r2SCAN run on monoclinic CsNbB2O6 [Cm, no. 8] finished: density = 3.83 g/cm3, energy above the convex hull of competing phases = -11 meV atom⁻¹, cohesive energy (E_coh) = 6.37 eV/atom
LDA run on cubic LuPd2Sn [Fm-3m, no. 225] finished: atomic volume = 17.6 Å³ per atom [measured: volume = 18.34 Å³/atom (diffraction)]
MACE-MPA-0 (machine-learned potential) run on tetragonal NiCuIn [I4mm, no. 107] finished: lowest ω_opt(Γ) (< 0 if imaginary) = 137.7 cm-1
r2SCAN run on sinhalite (MgAlBO4) finished: net spin moment = 0.00 μ_B/atom
PBE+D3 run on xenotime-type LuPO4, under 12 GPa pressure finished: theoretical Eg (direct) = 6.650 eV [measured: LuPO4 (I41/amd) at ambient pressure: band gap = 8.3 eV]
HSE06 run on tetragonal Li2CaGeO4 [I-42m, no. 121] finished: net spin moment = 0.00 μ_B/atom
GLLB-SC run on rock-salt BaS [Fm-3m, no. 225], biaxial ε∥ = -1.5%, (111) plane finished: theoretical Eg (direct) = 4.355 eV [measured: unstrained BaS (NaCl type, Fm-3m): smallest direct gap = 3.94 eV (single crystal, 2 K, direct gap at X point)]
PBE+D3(BJ) run on orthorhombic SiCO4 [C222_1, no. 20], (110) facet, 13.3 Å thick film (remark: doubtful: it includes the strain energy of another functional's geometry) finished: surface formation energy = 0.45 J m-2
r2SCAN run on tetragonal KAgFeSe2 [I-4m2, no. 119] finished: density = 4.86 g/cm3, energy above the convex hull of competing phases = 143 meV atom⁻¹, cohesive energy (E_coh) = 3.29 eV/atom
PBE+D3(BJ) run on trigonal Al2SeS [P-3m1, no. 164] finished: ε(0) = 8.3
r2SCAN+rVV10 run on cubic Rb2Pt [Fm-3m, no. 225] finished: density = 5.19 g/cm3, cohesive energy (E_coh) = 2.55 eV/atom
PBEsol run on tetragonal NbAs [I4_1md, no. 109], under 2.5 GPa pressure finished: compression modulus = 189 GPa [measured: NbAs (tetragonal, I41md): bulk modulus = 180 GPa (high-pressure XRD)]
WC run on rorisite (CaFCl) [P4/nmm, no. 129] finished: theoretical Eg (direct) = 5.516 eV
PBEsol run on NaRh2AgBi2 [P-3m1] finished: e-ph-limited resistivity at room temperature, minimised over current direction = 17.14 μΩ-cm, ratio of the resistivity along the least conductive direction to that along the most conductive = 5.32, electron-phonon resistivity at 77 K in the Ziman approximation = 5.20 μΩ-cm, phonon-limited temperature coefficient of resistivity α (300 K) = 0.34 % per K, Drude transport lifetime τtr at room temperature = 10.7 fs, PBEsol plasma energy = 4.41 eV
r2SCAN run on orthorhombic AgFeSe2 [Pmc2_1, no. 26] finished: me* = 2.95 mₑ
PBEsol, harmonic run on SrCdBiH [R-3m], element: Sr finished: PBEsol frequency of the lowest zone-center optical mode (imaginary given as negative) = 41 cm-1, highest zone-centre vibrational frequency in PBEsol neglecting LO–TO splitting = 1287 cm-1, minimum phonon wavenumber over wave vectors that double the unit cell (DFT-PBEsol, negative when imaginary) = 22 cm-1, most negative phonon frequency (PBEsol, 0 if no imaginary modes) = 0 cm-1, maximum phonon frequency (PBEsol) = 1293 cm-1, PBEsol mean phonon frequency ⟨ω⟩ = 267 cm-1
DD-r2SCANH with spin-orbit coupling run on rhombohedral NaLaSe2 [R-3m, no. 166] finished: excess of the smallest direct bandgap over the fundamental bandgap at the DD-r2SCANH level = 0.57 eV
r2SCAN+rVV10 run on tetragonal BiCoO3 finished: density = 8.17 g/cm3, energy above the convex hull of competing phases = 52 meV atom⁻¹, cohesive energy (E_coh) = 4.53 eV/atom
r2SCAN+rVV10 run on triclinic Tl3SbTe3 [P1, no. 1], gap: HSE06, wavelength: 589, thickness: 500 finished: theoretical Kane parameter Ep for the transition across the lowest direct bandgap = 0.62 eV
r2SCAN run on K3Si3B2O10Cl [P1] finished: atomic volume = 13.7 Å³ per atom
HSE06 run on monoclinic BaTe2 [C2/c, no. 15] finished: theoretical direct gap Eg^dir = 1.08 eV
HSE06 run on triclinic GaAlP2N4 [P1, no. 1] finished: net spin moment = 0.00 μ_B/atom
r2SCAN+rVV10 run on MgPdCl6 [R3] finished: reaction energy for Cl2 evolution = 1.01 eV per molecule, first-step weight loss due to Cl2 release = 10.3 %
PBE run on cubic Na3VS4 [I-43m, no. 217] finished: density = 2.31 g/cm3, energy above the convex hull of competing phases = 37 meV atom⁻¹, cohesive energy (E_coh) = 3.64 eV/atom